Task: estimate the DFT-r2SCAN result for GaNiMnTi (F4̄3m, cubic).
Answer: Ti 3d contribution to N(EF) in states per eV per Ti atom 1.39, Mn 3d contribution to N(EF) in states per eV per Mn atom 1.61, Ni 3d contribution to N(EF) in states per eV per Ni atom 0.67, Ga 4s contribution to N(EF) in states per eV per Ga atom 0.039 and Ga 4p contribution to N(EF) in states per eV per Ga atom 0.21

Q: What does r2SCAN+rVV10 give for Rb2Ga2P2S9 (Pmn21)?
A: The Rb 4p electron count per atom (filled states) is 6.0, the centre of gravity of the occupied Rb 4p states with respect to the top of the valence band is -9.86 eV, the Ga 4s electron count per atom (filled states) is 0.9, the centre of gravity of the occupied Ga 4s states with respect to the top of the valence band is -7.47 eV, the Ga 4p electron count per atom (filled states) is 1.7 and the P 3p electron count per atom (filled states) is 2.8.

Q: What does r2SCAN+U give for CrLa₂O₅ (Pnma, orthorhombic)?
A: The ΔEf is -3.21 eV atom⁻¹.

Task: estimate the r2SCAN+rVV10 result for the (100) surface of CsGaCl4 (Pnma) (ending in Cl over Cs, from the bulk band edges).
Answer: E_vac − E_VBM 7.43 eV

Task: estimate the MACE-MPA-0 (machine-learned potential) result for AlRh₃La₂ (R3̄m, rhombohedral).
Answer: bulk modulus 111 GPa

Q: What does DFT-HSE06 give for a Cr dopant on an Al site in Al₂TeSe₂ (I4₁md, tetragonal) (remark: further charges may be stable)?
A: The (-/0) thermodynamic transition level above the valence band edge is 1.08 eV, the (-/0) thermodynamic transition level below the conduction band edge is 2.20 eV, the (2-/-) thermodynamic transition level above the valence band edge is 2.74 eV and the (2-/-) thermodynamic transition level below the conduction band edge is 0.55 eV.

Q: What does DFT-r2SCAN give for Fe₃MnTi₂ (P6₃/mmc, hexagonal)?
A: The real dielectric function ε1(633 nm) is -1.3 and the optical dielectric constant (imaginary part, 633 nm) is 33.

Q: What does DFT-HSE06 give for spinel Mn₂MgO₄ (I4₁/amd, tetragonal)?
A: The theoretical minimum direct band gap is 3.22 eV.

Q: What does r2SCAN+U give for FeSeO₄Cl (P4/nmm, tetragonal)?
A: The Fe 3d electron count per atom (filled states) is 5.7, the centre of gravity of the occupied Fe 3d states with respect to the top of the valence band is -5.66 eV, the Se 4p electron count per atom (filled states) is 1.4, the centre of gravity of the occupied Se 4p states with respect to the top of the valence band is -5.61 eV, the Cl 3p electron count per atom (filled states) is 5.6 and the centre of gravity of the occupied Cl 3p states with respect to the top of the valence band is -1.08 eV.

Q: What does SevenNet-l3i5+D3(BJ) (machine-learned potential) give for Cl substituting for N in InN (F-43m) (1 in 16)?
A: The energy of substitution is -0.56 eV.

Task: estimate the r2SCAN+rVV10 result for the (2 1 1) facet of InKSe₂ (I4̄2d, tetragonal).
Answer: surface energy γ 0.49 J/m2

Q: What does DFT-r2SCAN give for InBiO₄ (Cmmm, orthorhombic)?
A: The Bi 6s electron count per atom (filled states) is 1.0, the DOS-weighted average of E − EF over occupied Bi 6s states is -8.82 eV, the Bi 6p electron count per atom (filled states) is 1.1, the DOS-weighted average of E − EF over occupied Bi 6p states is -3.96 eV, the In 5s electron count per atom (filled states) is 0.5 and the DOS-weighted average of E − EF over occupied In 5s states is -4.78 eV.

Q: What does DFT-HSE06 give for a Sb dopant on a Te site in Y₆TeO₁₂ (R3̄, rhombohedral) (remark: further charges may be stable)?
A: The (-/0) thermodynamic transition level above the valence band edge is 0.68 eV and the (-/0) thermodynamic transition level below the conduction band edge is 4.07 eV.

Q: What does DFT-PBEsol give for LaF₃ (P6₃/mmc, hexagonal) (+2% uniaxial strain along [0001], other dimensions held)?
A: The mean distance to the closest neighbouring atom is 2.415 Å, the min. F–1NN distance is 2.381 Å and the longest F bond length in the first coordination shell is 2.695 Å.

Task: estimate the r2SCAN+rVV10 result for Ag4Cd3Sn2Se9 (P1) (no spin).
Answer: ΔEf -0.39 eV atom⁻¹

Task: estimate the r2SCAN+U+rVV10 result for FeSr₂O₃Br (P4/nmm, tetragonal).
Answer: hole eff. mass (ab plane) 0.83 m_0

Q: What does DFT-r2SCAN give for PdSmKO₃ (C2/m, monoclinic)?
A: The volume per atom is 15.3 Å³/atom.
In the lab, it shows a volume of 15.23 Å³/atom (294 K, diffraction).

Task: estimate the DFT-r2SCAN result for RuZr₃ (P4/mmm, tetragonal).
Answer: Vzz at the Ru nucleus -1.15 ×10²¹ V/m², asymmetry parameter of the electric field gradient at Ru 0.00, size of the Ru NMR quadrupolar coupling CQ 12.8 MHz and highest-frequency Ru NQR line 3.85 MHz

Q: What does DFT-PBEsol give for B₂AsSb (P4̄m2, tetragonal) (+1.5% shear strain between [100] and [001])?
A: The softest optical mode frequency at q = 0 (negative if unstable) is 152.2 cm⁻¹, the average lattice thermal conductivity at 300 K is 277.4 W m-1 K-1, the lattice thermal conductivity perpendicular to the c axis at 300 K is 315.8 W m-1 K-1, the c-axis lattice thermal conductivity at 300 K is 200.6 W m-1 K-1 and the mean phonon thermal conductivity κph at 300 K, excluding phonon-isotope scattering is 357.5 W m-1 K-1.

Q: What does DFT-r2SCAN give for SnPd₂Mg₃ (P4/mmm, tetragonal)?
A: The L* (CIELAB colour) is 91, the CIELAB a* is -2, the CIE 1976 b* coordinate is 7 and the chroma C* is 8.

Q: What does DFT-r2SCAN give for GaMg₄Ge₃ (Pmm2, orthorhombic)?
A: The ΔEf is -0.14 eV atom⁻¹.

Q: What does DFT-r2SCAN give for CsMoO3(IO3) (Pna21)?
A: The me* along c is 0.97 m_0, the electron effective mass along [010] is 17 m_0 and the electron effective mass me* along the a direction is 29 m_0.

Q: What does r2SCAN+rVV10 give for Ba4BiPO (I4mm)?
A: The hole eff. mass (ab plane) is 0.27 m_0 and the c-axis hole effective mass is 1.5 m_0.

Q: What does r2SCAN+U give for PtCu₂Y₂SrBa₂O₁₀ (C2/m, monoclinic)?
A: The convex hull distance ΔE_hull is 0.0 meV atom⁻¹, the density is 6.73 g/cc and the DFT+SOC formation energy is -2.513 eV atom⁻¹.